At the r²SCAN+U+rVV10 shifted to the HSE06 gap level, RbKCoCl4 (P21/m) shows a refractive index at 589 nm for light polarized along b of 1.64, a 589 nm refractive index along an indicatrix axis inclined at 42° to a of 1.65 and a 589 nm refractive index for polarization 22° off the c-axis of 1.66.
According to r²SCAN+rVV10, rhombohedral Ba3Nb2O8(0001) on perovskite SrBiO3(011) has a work of separation per unit area of 1.09 J/m2, a shortest distance across the interface of 2.53 Å and a potential step due to the interface dipole of -1.17 eV.
At the r²SCAN+rVV10 level, CsErSiS4 (No. 19) (calculated at 600 K) shows a third- to second-order force ratio F3/F2 in percent at classical thermal displacements of 24, a percentage contribution of four-phonon processes to the scattering of heat-carrying phonons of 17 and a coherences' conductivity κC as a percentage of total lattice thermal conductivity of 26.
At the r²SCAN+rVV10 level, SbOF3 (No. 14) shows a ΔEf of -2.12 eV/atom.
According to r²SCAN+rVV10, C12H15BN2 (No. 11) has a cell volume per atom of 8.8 Å³ per atom.
At the r²SCAN+rVV10 level, Bi2MnTe4 (C2/m) shows a theoretical minimum direct band gap of 1.05 eV and a theoretical electronic band gap Eg with SOC included of 0.51 eV. In the lab, Bi2MnTe4 (R-3m) shows a band gap of 0.17 eV (single crystal, 30 K, infrared interband onset).
At the r2SCAN meta-GGA level, Ta2CrMn8Al (No. 8) shows an incompressibility of 84 GPa.
According to r²SCAN with HSE06 band edges, antisite Bi on the La sublattice (Bi_{La}) in LaBiO4 (No. 15) has a number of unpaired electrons (q = +2) of 0.00, a number of unpaired electrons (q = +1) of 1 and a number of unpaired electrons (q = 0) of 0.00.
According to r2SCAN meta-GGA, Ba3Pt8Sn (R3m) has a ΔEf of -0.69 eV/atom.
At the r²SCAN+U level, KNi(CO3)2 (No. 148) shows a transport spin polarization Pt of 100 %.
At the r²SCAN+U and HSE06 level, Mn2CrTaO6 (No. 146) shows a highest longitudinal piezoelectric constant e of 1.75 C/m2, a highest longitudinal piezoelectric charge constant d of 10.0 pC/N, a maximum shear piezoelectric response d_shear of 9.9 pC/N, a magnitude of the hydrostatic piezoelectric strain constant of 3.7 pC/N, a maximum longitudinal piezoelectric voltage coefficient of 39.2 mV m/N and a largest squared thickness coupling factor of 4.7 %.
At the r2SCAN meta-GGA level, HfFeSi (No. 62) shows a product of resistivity and electron mean free path along the least favourable axis of 71.6 ×10⁻¹⁶ Ω m² and a transport spin polarization Pt of -62 %.